First-principles data

zinc-blende InP in F-43m, +2.4% shear strain between [110] and [001]; GW (G₀W₀@PBE); calculated electronic band gap 1.1 eV [experiment: unstrained InP (zinc blende, F-43m): band gap 1.34 eV (300 K)]
h-HfPRu; DFT (r2SCAN); calculated electronic band gap 0.0 eV [experiment: band gap 0 eV (a metal, no gap)]
In3AsS3 in Amm2; hybrid DFT (HSE06); calculated electronic band gap 1.5 eV
triclinic As3H7O18SiTa2 in P1, no. 1, start: HSE06; GW (G₀W₀@HSE06); calculated electronic band gap 7.0 eV
monoclinic Hg3I2Te2 in C2, no. 5; r2SCAN+rVV10; calculated electronic band gap 1.8 eV [experiment: Hg3I2Te2 (C2/c): band gap 1.93 eV (direct)]
hexagonal delafossite CuO2Sc; hybrid DFT (HSE06); calculated electronic band gap 3.7 eV [experiment: CuO2Sc (3-layer polytype, R-3m): optical gap 3.88 eV (powder, UV-vis absorption spectra)]
hexagonal ordered Si0.5Ge0.5 in P-6m2, no. 187, 2 GPa; hybrid DFT (HSE06); calculated electronic band gap 0.7 eV [experiment: Si0.5Ge0.5 (alloy, amorphous): optical gap 1.43 eV (film, hydrogenated a-Si,Ge:H, about 50 at.% Ge, magnetron sputtered, Tauc plot)]
trigonal BeS3Zn2 in P3m1, no. 156, (10-10)-plane biaxial strain: +3%, cell clamped out of plane; B3LYP; calculated electronic band gap 4.1 eV